## BiFe₂Y₅ (space group No. 140)
DFT (r2SCAN) results
magnetic moment: 0.00 μB per atom

## Ti₈Mg₆N₇ (space group No. 166)
DFT (r2SCAN) results
magnetic moment: 0.00 μB per atom

## Fe₂Si (space group No. 164)
WC results
magnetic moment: 0.67 μB per atom

## NiCo₄Fe₅ (space group No. 83), sheared by +3% between the [100] and [001] axes
optPBE-vdW results
magnetic moment: 2.08 μB per atom
experimental value: unstrained NiCo4Fe5 (alloy, Im-3m): saturation moment per atom 2.126 μB (300 K, VSM saturation at room temperature)

## Pt₄RhCo (space group No. 65), 1/1 superlattice
DFT-PBEsol results
magnetic moment: 0.56 μB per atom

## Nb₂OTe₄Cl₁₀ (space group No. 2)
r2SCAN+rVV10 results
magnetic moment: 0.00 μB per atom

## Pd₂TaTi₃ (space group No. 123)
DFT (r2SCAN) results
magnetic moment: 0.00 μB per atom

## Mo₂La₂O₇ (space group No. 58)
r2SCAN+U results
magnetic moment: 0.00 μB per atom

## Ti₄ScC₄O (space group No. 87)
DFT (r2SCAN) results
magnetic moment: 0.00 μB per atom

## TiCrBr₆ (space group No. 15)
r2SCAN+U+rVV10 results
magnetic moment: 0.00 μB per atom

## EuFCl (space group P4/nmm), +2% uniaxial strain along [001]
r2SCANh results
magnetic moment: 2.33 μB per atom

## Ta₂Sc₆C₇ (space group No. 12)
DFT (r2SCAN) results
remark: the magnetic order is undecided
magnetic moment: 0.06 μB per atom

## BeMoTe (space group Cmcm)
DFT (r2SCAN) results
magnetic moment: 0.00 μB per atom

## Mo₂RuNb₂Te₄ (space group No. 83)
DFT (r2SCAN) results
remark: the magnetic order is undecided
magnetic moment: 0.06 μB per atom

## PtIrPr (space group No. 74)
DFT (LDA) results
magnetic moment: 0.66 μB per atom

## AlIn₂VO₆ (space group No. 146)
PBEsol+SOC results
magnetic moment: 0.20 μB per atom

## TiCrGeO₆ (space group No. 102)
r2SCAN+U results
magnetic moment: 0.00 μB per atom

## LuN (space group No. 225)
DFT (r2SCAN) results
magnetic moment: 0.00 μB per atom

## MnTlBr₂Cl (space group No. 123)
r2SCAN+U+rVV10 results
magnetic moment: 0.00 μB per atom

## Mg2Mn3O8 (space group P63mc)
r2SCAN+U results
magnetic moment: 0.69 μB per atom

## Ni3Co (space group P63/mmc)
DFT (LDA) results
magnetic moment: 0.87 μB per atom
experimental value: Co0.25Ni0.75 (alloy, fcc, Fm-3m): saturation moment per atom 0.876 μB (298 K)

## Ni₄RhFe (space group No. 38)
hybrid DFT (HSE06) results
remark: doubtful: the cell isn't fully relaxed
magnetic moment: 1.23 μB per atom

## Pt₂Ni (space group No. 6)
DFT (r2SCAN) results
magnetic moment: 0.53 μB per atom

## Sc3GaCN (space group P-3m1)
DFT (r2SCAN) results
magnetic moment: 0.04 μB per atom

## O'3-NiNaO₂
LAK results
magnetic moment: 0.25 μB per atom

## Re3FePdNi3 (space group P4mm)
DFT (r2SCAN) results
magnetic moment: 0.49 μB per atom

## InCo₆Sc₁₂ (space group No. 204)
DFT (r2SCAN) results
magnetic moment: 0.05 μB per atom

## Ga₁₂NiCe₂ (space group No. 125)
DFT (r2SCAN) results
magnetic moment: 0.00 μB per atom

## FeSc₅Po₆ (space group No. 162)
PBEsol+SOC results
remark: not the ground state
magnetic moment: 0.25 μB per atom

## PuCeP₂ (space group No. 166)
DFT (r2SCAN) results
magnetic moment: 1.46 μB per atom

## Y₅Si₂ (space group No. 11)
DFT (r2SCAN) results
remark: the magnetic order is undecided
magnetic moment: 0.52 μB per atom

## PdLiCl₄ (space group No. 14)
r2SCAN+rVV10 results
magnetic moment: 0.00 μB per atom